{"compound": "BaFeRhP₂", "space_group": "I-4m2", "method": "AM05", "energy of formation [eV per atom]": -0.96}
{"compound": "TiCr₂", "space_group": "Fd-3m", "system": "(331) facet, ISPIN = 1", "method": "r²SCAN", "surface energy [J/m²]": 3.39}
{"compound": "Ge₂SeS₂", "space_group": "Cc", "method": "HSE", "theoretical least direct gap [eV]": 2.50}
{"compound": "CsCuPTeSe₂", "space_group": "P2₁/c", "method": "r²SCAN", "shear modulus [GPa]": 6, "Young's modulus [GPa]": 16}
{"compound": "BaPdPO₆", "space_group": "P312", "method": "r²SCAN+rVV10", "energy of formation [eV per atom]": -1.78}
{"compound": "CdSiP₂", "space_group": "I-42d", "method": "r²SCAN", "specific heat at 300 K [J/(g K)]": 0.422}
{"compound": "monolayer GeSe on Cr(110)", "method": "r²SCAN+rVV10 with HSE06 band edges", "remark": "the sheet didn't stay whole; this method failed a lab check: a barrier's change between two contacts, against spectra", "electron barrier [eV]": 0.926, "hole barrier [eV]": 0.945}
{"compound": "Cu₂HgSiSeTe₃", "space_group": "Cm", "system": "+2% isotropic strain within the (100) plane", "method": "r²SCAN", "lattice constant a [Å]": 8.548, "lattice constant b [Å]": 8.758, "lattice constant c [Å]": 7.306, "density [g/cm³]": 6.207, "mean distance to the nearest neighbour [Å]": 2.517, "shortest distance from Hg to its first shell of neighbours [Å]": 2.830}
{"compound": "Y5AgZn4", "space_group": "P4/mmm", "method": "r²SCAN", "interband ε2 (3 eV)": 11, "interband ε2 (5 eV)": 4.4}
{"compound": "NbIr", "space_group": "Pmma", "method": "GGA-PBEsol", "energy of formation [eV per atom]": -0.53}
{"compound": "Cu₂ZnTiTe₄", "space_group": "P-42m", "method": "HSE06+D3", "energy of formation [eV per atom]": -0.28}
{"compound": "Mn2(HPO3)F2", "space_group": "Pnma", "method": "r²SCAN+U", "elastic constant (C11) [GPa]": 111, "elastic constant (C12) [GPa]": 40.1, "elastic constant (C13) [GPa]": 43.1, "elastic constant (C22) [GPa]": 151, "elastic constant (C23) [GPa]": 44.3, "elastic constant (C33) [GPa]": 80.1}
{"compound": "C₁₄H₁₅ClO₂", "space_group": "P2₁", "method": "r²SCAN+rVV10", "energy above hull [meV/atom]": 166, "cohesive energy [eV/atom]": 4.87, "density [g/cm³]": 1.43}
{"compound": "ScInSe₂O₈", "space_group": "P-3m1", "method": "MACE-MPA-0 (machine-learned potential)", "remark": "without LO-TO splitting", "top optical phonon [cm⁻¹]": 911}
{"compound": "KCoTeO₆", "space_group": "P312", "method": "HSE", "theoretical band gap [eV]": 2.18}
{"compound": "CdZn₅S₃Te₃", "space_group": "P3m1", "method": "r²SCAN", "remark": "doubtful: two programs disagree under PBEsol", "lattice thermal conductivity along the c axis at 300 K [W/(m K)]": 2.179}
{"compound": "Ba2Pt3Ge5", "space_group": "Ibam", "method": "r²SCAN", "states at Fermi level with spin-orbit coupling [per eV per atom]": 0.36}
{"compound": "Tl₂InVCl₆", "space_group": "P-1", "method": "r²SCAN+U+rVV10", "energy above hull [meV/atom]": 99, "density [g/cm³]": 4.73, "formation energy with spin-orbit coupling [eV/atom]": -1.212}
{"compound": "V(110)–fluorite-type CeO₂(111) interface", "method": "r²SCAN+rVV10 with HSE06 band edges", "electron barrier [eV]": 0.67}
{"compound": "cubic La(100) covered by Ti₅Al₂C₃(0001)", "method": "r²SCAN+rVV10", "work of separation [J/m²]": 2.32, "shortest distance across [Å]": 2.66, "contact potential [eV]": 1.95}
{"compound": "BaSrMgAsP", "space_group": "Cmc21", "method": "HSE06 + spin-orbit coupling", "undoped Seebeck coefficient with scattering by density of states (900 K) [μV/K]": -707}
{"compound": "Ba₅Bi₂", "space_group": "C2/c", "method": "r²SCAN+rVV10", "mean Bader basin volume (Ba) [Å³]": 44.1, "mean Bader basin volume (Bi) [Å³]": 61.0}
{"compound": "Cu2MgSiS4", "space_group": "Pmn21", "method": "HSE", "volume [Å³ per atom]": 19.0, "experiment": "volume 18.83 Å³/atom (293 K, diffraction)"}
{"compound": "a-Ti₀.₆₅Bi₀.₂Pb₀.₁₅O₁.₇₅", "method": "r²SCAN+rVV10", "remark": "a learned potential made the glass; this method failed its lab check; its conductivities tend to be low", "Allen-Feldman thermal conductivity at 300 K [W/(m K)]": 0.755, "thermal diffusivity at 300 K [mm²/s]": 0.323}
{"compound": "Y₇FeI₁₂", "space_group": "R-3", "method": "r²SCAN+rVV10", "effective density of valence states at 300 K [per cm³]": 9.1e+19, "distance to the next valence band of its spin [eV]": 0.06, "distance to the valence top of the other spin [eV]": 0.19}
{"compound": "KAlMo₂O₈", "space_group": "P-3m1", "system": "holes", "method": "HSE06 + spin-orbit coupling", "highest power factor over relaxation time (300 K) [×10¹⁰ W/(m K² s)]": 11, "highest power factor over relaxation time (600 K) [×10¹⁰ W/(m K² s)]": 26, "highest power factor over relaxation time (900 K) [×10¹⁰ W/(m K² s)]": 34}
{"compound": "K₃Ag₃As₂", "space_group": "R-3m", "method": "HSE", "electronic permittivity": 7.01, "refractive index": 2.65, "birefringence": 0.299, "reflectance below the gap": 0.204, "electronic polarisability [Å³ per formula unit]": 34.2}
{"compound": "YCuOSe", "space_group": "P4/nmm", "system": "(101) facet, Se-terminated, with CuO beneath, from the bulk band edges", "method": "HSE", "surface ionization energy [eV]": 5.54}
{"compound": "BiScSe₃", "space_group": "R3m", "method": "r²SCAN+rVV10 and r²SCAN", "remark": "signs depend on the cell's orientation", "piezoelectric strain coefficient (d15) [pC/N]": 13.2, "piezoelectric strain coefficient (d22) [pC/N]": 9.9, "piezoelectric strain coefficient (d31) [pC/N]": 2.2, "piezoelectric strain coefficient (d33) [pC/N]": 12.9}
{"compound": "KRhPbH₆", "space_group": "F-43m", "method": "r²SCAN", "energy above hull [meV/atom]": 52, "cohesive energy [eV/atom]": 2.72, "density [g/cm³]": 5.22, "formation energy with spin-orbit coupling [eV/atom]": -0.119}
{"compound": "hexagonal perovskite Ba₅Nb₄O₁₅", "system": "mobile electrons", "method": "HSE06 + spin-orbit coupling", "Seebeck coefficient at 600 K (doping 1e+18 per cm³) [μV/K]": -706, "Seebeck coefficient at 600 K (doping 1e+19 per cm³) [μV/K]": -508, "Seebeck coefficient at 600 K (doping 1e+20 per cm³) [μV/K]": -319, "Seebeck coefficient at 600 K (doping 1e+21 per cm³) [μV/K]": -160}
{"compound": "anatase (TiO₂)", "method": "r²SCAN+D3", "remark": "the highest polar mode's", "TO phonon at Γ [cm⁻¹]": 434}